DFT results

crystal	symmetry	system	method	remark	result	measured
P2RaZn2	P-3m1, trigonal	-	r2SCAN, averaged at 300 K	-	average hole effective mass 0.45 m_e	-
zincblende copper monochloride	-	temperature: 600, doping: 21	a relaxation time of 10 fs in r2SCAN with spin-orbit coupling	-	power factor S²σ at optimal electron doping at 600 K for a relaxation time of 10 fs 5.9 μW/(cm K²); maximum p-type power factor at 600 K (τ = 10 fs) 46.4 μW/(cm K²)	-
hcp lutecium	-	at 4 GPa	PET-MAD-S 1.6 (machine-learned potential)	-	minimum optical phonon frequency ω_min at the Γ point (imaginary modes negative) 56.35 cm^-1	-
Al2IrZn	P4_2/mnm, tetragonal	-	DFT (r2SCAN)	-	average volume per atom 17.2 Å³ per atom	-
NaAsF6 (sodium hexafluoroarsenate(V))	Fm-3m, cubic	-	G0W0@r2SCAN	-	calculated difference between the direct and fundamental G0W0 band gaps without excitonic effects 0.00 eV	-
AlRuTa2	I4/mmm, tetragonal	-	DFT-PBEsol	-	ρ 12.91 g/cm³; mean NN distance 2.724 angstrom; unit-cell edge length a 3.853 angstrom; c lattice constant 8.489 angstrom; ⟨d⟩ from the Al site to its 12 NNs 2.819 angstrom	-
Sr2Ni5Si3	P-3m1	-	DFT (r2SCAN)	-	enthalpy of formation -0.53 eV per atom	-
Mg3O4Zn	Pm-3m, cubic	-2% biaxial strain in the (001) plane	DFT-PBEsol	-	aggregate compressional wave velocity VP 8.643 km s⁻¹; aggregate shear-wave velocity VS 5.098 km s⁻¹; Debye temperature from elastic wave velocities 801.7 K	-
ZrTiO4 (zirconium titanate)	I-4m2, tetragonal	(100) slab, 5.9 Å film	DFT (LDA)	doubtful: it includes the strain energy of another functional's geometry	γ_surf 0.95 J/m^2	-
N2O2ThU	R-3m, rhombohedral	-	r2SCAN+rVV10	-	net magnetic moment μ 0.00 μ_B/atom	-
zinc-blende AlAs	F-43m	-	DFT (r2SCAN)	-	optical permittivity ε_opt 8.18	electronic permittivity = 8.16
Sr2Fe3NiAs4	Ccce	-	DFT (r2SCAN)	-	average volume per atom 19.4 Å³ per atom	-